compound	symmetry	case	method	result	expt.
WC-type MoP	-	+1.6% axial strain in the [0001] direction	DFT-PBEsol	resistivity times mean free path, ρλ (in the basal plane) 12.57 10⁻¹⁶ Ω m²; resistivity times mean free path, ρλ (along c) 8.936 10⁻¹⁶ Ω m²; energy relative to the unstrained cell 4.550 meV/atom; uniaxial stress, positive in tension 6.333 GPa	-
antiperovskite Ni3CdC	Pm-3m	-	phonons alone in r²SCAN, at 300 K	mean free path of electrons at 300 K in r2SCAN 2.9 nm	-
Al2PtIr	P4/mmm, No. 123	-	MACE-MPA-0 (machine-learned potential)	volume 14.2 Å³ per atom	-
Mn2UB2	I4/mmm, No. 139	-	DFT-r2SCAN	net moment 0.41 μB per atom	-
NiGa	P6/mmm	-	DFT-r2SCAN	energy above competing phases -2 meV/atom; states at Fermi level 0.36 per eV per atom	-
rock-salt CaO	Fm-3m	at 10 GPa	PBE+D3(BJ)	calculated smallest direct gap 3.947 eV	CaO (Fm-3m) at ambient pressure: smallest direct gap = 7.08 eV (assigned to Γ though others put the least direct gap at X, at an unstated temperature)
Al2Cu2Si3P7	C2, No. 5	-	r²SCAN, Reuss's bound at 300 K	Reuss bulk modulus at 300 K by r2SCAN 96.2 GPa	-
hcp Ag	P63/mmc	started as hcp	DFT-PBEsol	density 10.72 g/cm³; mean distance to the nearest neighbour 2.869 Å; lattice constant a 2.869 Å; lattice constant c 4.687 Å; shortest distance from Ag to another atom 2.869 Å	a = 2.93, c = 4.79 Å (diffraction); Ag (Fm-3m): density = 10490 kg/m³ (>99% pure)